[lab-measured] PtLuSb (half-Heusler C1b, F-43m, Z = 4): cell volume = 269.2 Å³, or 22.43 Å³ per atom
[lab-measured] Mn2FeWO6 (R3, hexagonal axes, Z = 3, polycrystal, 295 K, synchrotron powder XRD): cell volume = 338.7 Å³, or 11.29 Å³ per atom
[lab-measured] YbTlPd (P-62m, Z = 3, diffraction): cell volume = 201.2 Å³, or 22.35 Å³ per atom
[lab-measured] ZrSe2 (octahedral, P-3m1, 3 atoms per cell, metal-rich sample): cell volume = 75.55 Å³, or 25.18 Å³ per atom
[lab-measured] C3H4O4N8 (P-1, 38 atoms per cell, 293 K, diffraction): cell volume = 412.2 Å³, or 10.85 Å³ per atom
[lab-measured] PrPt5 (P6/mmm, 6 atoms per cell, diffraction): cell volume = 108.6 Å³, or 18.10 Å³ per atom
[lab-measured] LaMnO3 (Pnma, Z = 4, diffraction): cell volume = 244.7 Å³, or 12.24 Å³ per atom
[lab-measured] Mg2SiO4 (Pnma, 28 atoms per cell, diffraction): cell volume = 289.6 Å³, or 10.34 Å³ per atom
[lab-measured] ZrN (fcc, Fm-3m, 8 atoms per cell): cell volume = 95.88 Å³, or 11.99 Å³ per atom
[lab-measured] Be2Mo (C14, P63/mmc, Z = 4): cell volume = 125.2 Å³, or 10.44 Å³ per atom
[lab-measured] Be2Cu (C15 (Cu2Mg type), Fd-3m, 24 atoms per cell): cell volume = 209.6 Å³, or 8.73 Å³ per atom
[lab-measured] Gd(OH)3 (P63/m, 14 atoms per cell): cell volume = 126.6 Å³, or 9.04 Å³ per atom